First-principles data

C12H11N5O2S (Pc) by HSE06 → calculated smallest direct gap 2.55 eV, calculated band gap in the presence of spin-orbit coupling 2.55 eV
AuGeLa$_2$ (P2$_1$/m) by r2SCAN → magnetisation μ$_{0M}$ 0.060 T, DOS spin polarization at E$_F$ 20 %
In$_2$IrPd (P4/mmm) by r2SCAN → absorption cross section per particle volume (C$_{abs}$/V) for a small sphere immersed in water, 400 to 700 nm 17 μm²/μm³, absorption cross section per particle volume (C$_{abs}$/V) for a small sphere immersed in water, 700 to 1350 nm 8.0 μm²/μm³
AuCl (I41/amd), interstitial H, in the growth that favours it most by r2SCAN+rVV10 with HSE06 band edges → formation energy ΔE$_f$ with the Fermi level at the center of the bandgap 1.70 eV
Cs$_4$HITe (I4mm) by r2SCAN+rVV10 → energy above the convex hull 36 meV atom⁻¹, E$_{coh}$ per atom 2.47 eV per atom, theoretical density 4.07 g/cc, heat of formation with spin-orbit effects included -1.123 eV per atom
CaK$_2$P$_2$Zn (Ibam) by r2SCAN+rVV10 shifted to the HSE06 gap → calculated onset energy in excess of the band gap E$_g$ 0.39 eV, direct absorption onset at α = 10 μm⁻¹ 2.67 eV, α$_{direct}$ at λ = 589 nm 0.00 per μm, η$_{max}$ of an ideal 0.5 μm thick solar cell (direct transitions only) 12.1 %
CuF$_8$Li$_5$ (R$\bar{3}$m) by r2SCAN → hole eff. mass (ab plane) 5.3 m_0, c-axis hole effective mass 10 m_0
L12 ErPt$_3$ by vdW-DF-cx → mean atomic volume 17 Å3/atom; vs experiment: volume = 16.63 Å³/atom (diffraction)
alpha-IO$_7$Sb$_5$, recoil-free γ-ray resonance absorption by antimony-121 by r2SCAN+rVV10 → mean isomer shift δ with respect to InSb -3.87 mm/s
Ca$_6$Mn$_8$O$_{23}$Sr$_2$ (Pmm2) by r2SCAN+U → principal EFG component V$_{zz}$ at the Sr site 7.33 ×10²¹ V/m², asymmetry parameter η of the Sr EFG tensor 0.44, abs(C$_Q$) for Sr 54.0 MHz, position of the highest-frequency peak in the strontium NQR spectrum 8.87 MHz
C$_2$F$_2$O$_4$Xe (C2/m) by r2SCAN+D3(BJ) → electron effective mass m* 2.09 m_0
CuNiRu$_2$ (Pmm2) by HSE06 (remark: doubtful: it includes the strain energy of another functional's geometry) → E$_f$ 0.2 eV per atom